ThOS (PbFCl type, P4/nmm, 6 atoms per cell) | lab-measured | unit cell volume 106 Å³
Li (bcc, Im-3m, 2 atoms per cell, 298 K) | lab-measured | unit cell volume 43 Å³
Sc3InN (Pm-3m, Z = 1, diffraction) | lab-measured | unit cell volume 88 Å³
Mn23C6 (cubic, Fm-3m, 116 atoms per cell) | lab-measured | unit cell volume 1190 Å³
Nb3CoAl2C (eta (filled Ti2Ni type), Fd-3m, Z = 16) | lab-measured | unit cell volume 1570 Å³
CaB2H13N3 (P21/c, 76 atoms per cell, 298 K, diffraction) | lab-measured | unit cell volume 683 Å³
CeOs2Si2 (I4/mmm, 10 atoms per cell, structure refinement) | lab-measured | unit cell volume 171 Å³
Cs2CdGe3S8 (P212121, Z = 4, 293 K, diffraction) | lab-measured | unit cell volume 1590 Å³